{"compound": "Ag2GeS3", "space_group": "Cmc21, orthorhombic", "method": "B3LYP", "cell volume per atom [Å3/atom]": 24.1, "lab value": "volume = 22.06 Å³/atom (diffraction)"}
{"compound": "YAgCl4", "space_group": "P2/m, monoclinic", "method": "r²SCAN+rVV10", "cell volume per atom [Å3/atom]": 26.4}
{"compound": "ScInGaN3", "space_group": "P3m1, trigonal", "system": "+1.5% [0001] uniaxial strain", "method": "r2SCAN", "cell volume per atom [Å3/atom]": 11.3}
{"compound": "BeCd2S3", "space_group": "P3m1, trigonal", "method": "PBEsol", "cell volume per atom [Å3/atom]": 21.0}
{"compound": "TaVIr2", "space_group": "P4/mmm, tetragonal", "system": "1:1 superlattice", "method": "PET-OMat-S (machine-learned potential)", "cell volume per atom [Å3/atom]": 15.0}
{"compound": "C6H28N6S6Ge2", "space_group": "P-1", "method": "r2SCAN", "cell volume per atom [Å3/atom]": 10.7}
{"compound": "Mo2Ag2NiAl3", "space_group": "P4mm", "method": "PBEsol", "cell volume per atom [Å3/atom]": 14.8}
{"compound": "Li9NS3", "space_group": "Pm-3m", "method": "r2SCAN", "cell volume per atom [Å3/atom]": 12.7}